Formula  Symmetry  System  measured  Theory  Remark  Result
stillwellite-type BaBPO₅  -  F atom occupying an O lattice site (F_O) (next to 1 B and 1 P), on 1 of 15 sublattice sites  -  HSE06  -  calculated widest band gap in the vicinity of the Fermi level 3.783 eV; calculated energy gap between occupied and unoccupied states 2.814 eV; total spin magnetic moment of the cell 1 μ_B; maximum local spin moment 0.315 μ_B
LiLa₂AuO₂Se₂  P4̄m2, No. 115  Mg atom occupying a Li lattice site (Mg_Li), on 1 of 4 sublattice sites  -  TASK  -  calculated widest band gap in the vicinity of the Fermi level 1.979 eV; calculated energy gap between occupied and unoccupied states 0.000 eV
Pb₃O₄  Pbam, No. 55  -  Pb3O4 (red lead, P42/mbc): band gap = 2.14 eV  MS-PBEl  -  calculated widest band gap in the vicinity of the Fermi level 1.301 eV; calculated energy gap between occupied and unoccupied states 1.301 eV
Mg4AlTaO8  F-43m  Hf substituting for Ta, 1 in 4  -  HSE06  -  calculated widest band gap in the vicinity of the Fermi level 6.147 eV; calculated energy gap between occupied and unoccupied states 0.000 eV; total spin magnetic moment of the cell 0.986 μ_B; maximum local spin moment 0.053 μ_B
Sr₂CaNAs  Imma, No. 74  C atom occupying an As lattice site (C_As), on 1 of 6 sublattice sites  -  HSE06  -  calculated widest band gap in the vicinity of the Fermi level 1.101 eV; calculated energy gap between occupied and unoccupied states 1.101 eV; total spin magnetic moment of the cell 1 μ_B; maximum local spin moment 0.738 μ_B
SrNbNO₂  P4mm, No. 99  As atom occupying a N lattice site (As_N), on 1 of 8 sublattice sites  undoped SrNbNO2 (perovskite, I4/mcm): band gap = 1.8 eV (powder, UV-vis diffuse reflectance spectroscopy)  RS-DDH  -  calculated widest band gap in the vicinity of the Fermi level 2.487 eV; calculated energy gap between occupied and unoccupied states 2.487 eV
In₄Al₂P₅As  Pmm2, No. 25  Ti atom occupying an Al lattice site (Ti_Al) (site 1 of 2), on 1 of 4 sublattice sites  -  HSEsol  doubtful  calculated widest band gap in the vicinity of the Fermi level 0.919 eV; total spin magnetic moment of the cell 0.999 μ_B
M-fergusonite LuNbO₄  -  -  -  SG4  -  calculated widest band gap in the vicinity of the Fermi level 3.561 eV; calculated energy gap between occupied and unoccupied states 3.561 eV